Computed values

Formula  Symmetry  Theory  Result
Sc3As2S  P-3m1  mBEEF  mean atomic volume 19.8 Å^3/atom
alpha-PbO2-type zinc fluoride  -  a hybrid's calculation of manganese's light (HSE06 ΔSCF on r2SCAN+U's structure, scaled to measurement)  emission energy Eem of Mn²⁺ 2.181 eV